Within r2SCAN+rVV10, Ba3Zr2S7 (space group I4/mmm) is found to have a gap slope with pressure of -24.8 meV/GPa, a calculated gap slope with log volume of 1.66 eV, a calculated least direct gap slope with log volume of 2.28 eV and a hydrostatic bulk modulus of 67.1 GPa. NiSrOS (space group P4/nmm) was studied in r2SCAN, where its gap slope with pressure equals -23.9 meV/GPa, its calculated gap slope with log volume equals 1.77 eV, its calculated least direct gap slope with log volume equals 1.74 eV, its log moment slope with log volume equals 0.11 and its hydrostatic bulk modulus equals 73.8 GPa. Bi₂TbO₄Br (space group P4/mmm) was studied in r2SCAN (remark: 4f levels left out), where its gap slope with pressure equals -37.9 meV/GPa, its calculated gap slope with log volume equals 2.52 eV, its calculated least direct gap slope with log volume equals 1.81 eV and its hydrostatic bulk modulus equals 66.5 GPa. K₂NaAg₃C₆N₆ (space group P3̄1m) was studied in r2SCAN, where its gap slope with pressure equals -228 meV/GPa, its calculated gap slope with log volume equals 3.26 eV, its calculated least direct gap slope with log volume equals 3.26 eV and its hydrostatic bulk modulus equals 14.3 GPa. Mn₂CaO₄ (space group Pbcm) was studied in r2SCAN+U, where its gap slope with pressure equals -39.8 meV/GPa, its calculated gap slope with log volume equals 4.92 eV, its calculated least direct gap slope with log volume equals 4.92 eV, its log moment slope with log volume equals 0.18 and its hydrostatic bulk modulus equals 124 GPa. EuIr2P2 (space group P3221) was studied in r2SCAN, where its gap slope with pressure equals 3.4 meV/GPa, its calculated gap slope with log volume equals -0.51 eV, its calculated least direct gap slope with log volume equals -0.60 eV, its log moment slope with log volume equals 0.00 and its hydrostatic bulk modulus equals 149 GPa. Within r2SCAN, IrCuCa₂O₆ (space group C2/m) is found to have a gap slope with pressure of 26.0 meV/GPa, a calculated gap slope with log volume of -2.17 eV, a calculated least direct gap slope with log volume of -2.29 eV, a log moment slope with log volume of 0.01 and a hydrostatic bulk modulus of 83.3 GPa. Mo₂BiAgO₈ (space group I4̄m2) was studied in r2SCAN, where its gap slope with pressure equals -42.9 meV/GPa, its calculated gap slope with log volume equals 3.74 eV, its calculated least direct gap slope with log volume equals 3.57 eV and its hydrostatic bulk modulus equals 87.2 GPa. HfTl₂Se₃ (space group P2₁/m) was studied in r2SCAN+rVV10, where its gap slope with pressure equals -124 meV/GPa, its calculated gap slope with log volume equals 4.29 eV, its calculated least direct gap slope with log volume equals 4.33 eV and its hydrostatic bulk modulus equals 34.7 GPa. Within r2SCAN, magnesium hafnate (MgHfO₃) (space group Cmcm) is found to have a gap slope with pressure of 21.3 meV/GPa, a calculated gap slope with log volume of -3.86 eV, a calculated least direct gap slope with log volume of -3.86 eV and a hydrostatic bulk modulus of 181 GPa. Within r2SCAN+U, 2H-silver ferrite (space group P6₃/mmc) is found to have a gap slope with pressure of -3.0 meV/GPa, a calculated gap slope with log volume of 0.42 eV, a calculated least direct gap slope with log volume of 0.62 eV, a log moment slope with log volume of 0.07 and a hydrostatic bulk modulus of 143 GPa. Within r2SCAN, SrCaZnN2 (space group I4mm) is found to have a gap slope with pressure of 11.9 meV/GPa, a calculated gap slope with log volume of -0.91 eV, a calculated least direct gap slope with log volume of -0.70 eV and a hydrostatic bulk modulus of 76.9 GPa. Within r2SCAN, TcCa₂LiN₄ (space group Pmn2₁) is found to have a gap slope with pressure of 9.0 meV/GPa, a calculated gap slope with log volume of -0.57 eV, a calculated least direct gap slope with log volume of -0.64 eV and a hydrostatic bulk modulus of 63.7 GPa. K₂AgC₂O₆ (space group C2/m) was studied in r2SCAN, where its gap slope with pressure equals 7.4 meV/GPa, its calculated gap slope with log volume equals -0.18 eV, its calculated least direct gap slope with log volume equals -0.34 eV, its log moment slope with log volume equals -0.17 and its hydrostatic bulk modulus equals 24.3 GPa. Within r2SCAN, LaGa₃B₄O₁₂ (space group R32) is found to have a gap slope with pressure of 37.2 meV/GPa, a calculated gap slope with log volume of -6.63 eV, a calculated least direct gap slope with log volume of -6.41 eV and a hydrostatic bulk modulus of 178 GPa. Within r2SCAN+rVV10, AgK₂I₃ (space group Pnma) is found to have a gap slope with pressure of 86.6 meV/GPa, a calculated gap slope with log volume of -1.39 eV, a calculated least direct gap slope with log volume of -1.10 eV and a hydrostatic bulk modulus of 16.1 GPa. Within r2SCAN, Pb2(CO3)Cl2 (space group P4/mbm) is found to have a gap slope with pressure of 6.0 meV/GPa, a calculated gap slope with log volume of -0.28 eV, a calculated least direct gap slope with log volume of -0.41 eV and a hydrostatic bulk modulus of 46.4 GPa. Zn₂Ba₂As₃ (space group C2/m) was studied in r2SCAN+rVV10, where its gap slope with pressure equals -8.9 meV/GPa, its calculated gap slope with log volume equals 0.45 eV, its calculated least direct gap slope with log volume equals 0.10 eV and its hydrostatic bulk modulus equals 50.8 GPa. Li₂Cs₂SiO₄ (space group P1̄) was studied in r2SCAN, where its gap slope with pressure equals 181 meV/GPa, its calculated gap slope with log volume equals -7.28 eV, its calculated least direct gap slope with log volume equals -7.59 eV and its hydrostatic bulk modulus equals 40.1 GPa. SrRhP₂O₈ (space group C2/m) was studied in r2SCAN, where its gap slope with pressure equals 0.7 meV/GPa, its calculated gap slope with log volume equals -0.05 eV, its calculated least direct gap slope with log volume equals -0.04 eV, its log moment slope with log volume equals -0.33 and its hydrostatic bulk modulus equals 69.8 GPa. Within r2SCAN+rVV10, BaSrCdSb2 (space group Cmc21) is found to have a gap slope with pressure of -101 meV/GPa, a calculated gap slope with log volume of 3.29 eV, a calculated least direct gap slope with log volume of 1.04 eV and a hydrostatic bulk modulus of 32.6 GPa. ZnSr₂SbN (space group P2₁/m) was studied in r2SCAN+rVV10, where its gap slope with pressure equals -20.1 meV/GPa, its calculated gap slope with log volume equals 1.02 eV, its calculated least direct gap slope with log volume equals 1.12 eV and its hydrostatic bulk modulus equals 50.8 GPa. C24H18CuN8O2 (space group P-1) was studied in r2SCAN+rVV10, where its gap slope with pressure equals -8.5 meV/GPa, its calculated gap slope with log volume equals 0.13 eV, its calculated least direct gap slope with log volume equals 0.23 eV and its hydrostatic bulk modulus equals 15.5 GPa. NaCo₂(SO₃)₂(OH)·H₂O (space group P1̄) was studied in r2SCAN+U+rVV10, where its gap slope with pressure equals -16.6 meV/GPa, its calculated gap slope with log volume equals 0.77 eV, its calculated least direct gap slope with log volume equals 1.26 eV, its log moment slope with log volume equals 0.02 and its hydrostatic bulk modulus equals 46.6 GPa. Within r2SCAN, Mo₂TbKO₈ (space group Pbcn) (remark: 4f levels left out) is found to have a gap slope with pressure of -3.1 meV/GPa, a calculated gap slope with log volume of 0.09 eV, a calculated least direct gap slope with log volume of 0.09 eV and a hydrostatic bulk modulus of 30.4 GPa. chromium tantalate (CrTaO₄) (space group P2/c) was studied in r2SCAN+U, where its gap slope with pressure equals -0.2 meV/GPa, its calculated gap slope with log volume equals 0.05 eV, its calculated least direct gap slope with log volume equals -0.43 eV, its log moment slope with log volume equals 0.20 and its hydrostatic bulk modulus equals 221 GPa. Experimentally, CrTaO4 (alloy, P42/mnm) has a bulk modulus of 181 GPa. Within r2SCAN+U, FeMg₆O₈ (space group Fm3̄m) is found to have a gap slope with pressure of 9.5 meV/GPa, a calculated gap slope with log volume of -1.45 eV, a calculated least direct gap slope with log volume of -1.45 eV, a log moment slope with log volume of 0.40 and a hydrostatic bulk modulus of 153 GPa. PN₄H₈Cl (space group Pbcn) was studied in r2SCAN+rVV10, where its gap slope with pressure equals 186 meV/GPa, its calculated gap slope with log volume equals -2.49 eV, its calculated least direct gap slope with log volume equals -2.49 eV and its hydrostatic bulk modulus equals 13.4 GPa. Within r2SCAN+rVV10, C₆H₁₄N₄O₂ (space group C2/c) is found to have a gap slope with pressure of -101 meV/GPa, a calculated gap slope with log volume of 1.82 eV, a calculated least direct gap slope with log volume of 2.08 eV and a hydrostatic bulk modulus of 18.0 GPa. Within r2SCAN, Ag3TiF7 (space group R3m) is found to have a gap slope with pressure of -13.3 meV/GPa, a calculated gap slope with log volume of 0.93 eV, a calculated least direct gap slope with log volume of 0.82 eV and a hydrostatic bulk modulus of 69.7 GPa. Within r2SCAN, In₈PtO₈ (space group Fm3̄m) is found to have a gap slope with pressure of 31.2 meV/GPa, a calculated gap slope with log volume of -4.13 eV, a calculated least direct gap slope with log volume of -4.20 eV and a hydrostatic bulk modulus of 132 GPa. Within r2SCAN+rVV10, K₃SiTe₃ (space group C2/m) is found to have a gap slope with pressure of 53.5 meV/GPa, a calculated gap slope with log volume of -0.92 eV, a calculated least direct gap slope with log volume of -0.46 eV and a hydrostatic bulk modulus of 17.2 GPa.